Computed values

GaS in R3m / DFT-HSE06 / calculated band gap: 2.36 eV; vs observed: GaS (3-layer polytype, R3m): band gap 2.53 eV (nanostructure, optical)
tetragonal CsIn3 in I-4m2 / GW (G0W0 from HSE06) / calculated band gap: 0.31 eV
rhombohedral Hg6ZnS2Se5 in R3m, under +2.25% shear between [0001] and [1-100] / r2SCAN+rVV10 / calculated band gap: 0.00 eV
orthorhombic Zr5In2Ge2 in Cmce / DFT-r2SCAN / calculated band gap: 0.00 eV